At the r²SCAN level, Ca2BiVO6 in Cmc21 shows a V/N of 14.7 Å^3/atom.

At the RPBE level, IrCu in P-6m2 shows a wavenumber of the lowest-lying optical phonon at the Brillouin zone centre (negative if imaginary) of 91.88 cm^-1.

At the HSE level, Co3Ni3Cd2N2 in Pmmm shows a magnetic moment per atom of 0.44 Bohr magnetons per atom.

At the r2SCAN, of the electrons alone, at long wavelengths level, CsLi2Re3O12 in R-3c shows an index of refraction (n) of 1.577 and a refractive index anisotropy (Δn) of 0.027.

According to r2SCAN+D3(BJ), a 2D slab of Ti2Te2P (2L, parallel orientation, Te eclipsing Te) has a density of states within about 0.2 eV of the Fermi energy of 0.398 states/eV per atom and an adhesion energy between the two layers of 0.307 J/m^2.

According to r²SCAN, La2VReO6 in P21/c has a lowest energy among non-FM spin configurations, referenced to FM of -260 meV per magnetic atom.

At the r2SCAN+rVV10 level, CsHgClF2 in P4/mmm shows a calculated direct gap Eg^dir of 2.47 eV.

At the r²SCAN level, Er2MgNi2 in P4/mbm shows a calculated density of 8.19 g/cc, an energy relative to the most stable decomposition products of 13 meV atom⁻¹ and a total DOS at the Fermi energy of 0.71 per eV per atom.

According to r2SCAN, of the electrons alone, at long wavelengths, hexagonal K2SiF6 in P63mc has an index of refraction (n) of 1.384 and a refractive index anisotropy (Δn) of 0.007. Measurements on K2SiF6 (Fm-3m) find a refractive index of 1.34 (at 589 nm).

According to GGA-PBEsol, Cu3Al2InO6 in C2/m has a formation energy of -1.80 eV/atom.

At the r²SCAN level, ScIrH3 in Cmcm shows a resistivity ρ at 300 K of 11.7 μΩ·cm.

According to PET-OMAD-S (machine-learned potential), SrMg2Sb2 in P-3m1 has a V/N of 29.5 Å^3/atom. Experimentally, it has a volume of 29.96 Å³/atom (diffraction).

According to r²SCAN, PdPtSe2 in Pmmm has a magnetic moment per atom of 0.00 Bohr magnetons per atom.

At the GGA-PBEsol level, rhombohedral In2O3 (remark: doubtful) shows a mean electronic dielectric constant ε∞ of 5.154 and an orientationally averaged refractive index in the long-wavelength limit of 2.270. Experimentally, In2O3 (Ia-3) has an electronic permittivity of 4.08 (single crystal). Experimentally, In2O3 (cubic, Tl2O3 type, Ia-3) has a refractive index of 2.08 (at 589.3 nm).

At the GGA-PBEsol level, Nd3CuSnS7 in P63 shows a minimum principal strain per unit electric field along the polar axis of -14.3 pC/N, a highest piezoelectric coupling k² for thickness-shear vibration of 13.8 %, a highest e31,f of a substrate-clamped film of 1.30 C m⁻² and a max. harvester FoM e31,f²/ε of 8.5 GPa.

According to r²SCAN, Nb4NiSn2Si in I4/mcm has a calculated density of 8.42 g/cc, an energy relative to the most stable decomposition products of 20 meV atom⁻¹, an E_coh per atom of 5.60 eV/atom and a total DOS at the Fermi energy of 0.40 per eV per atom.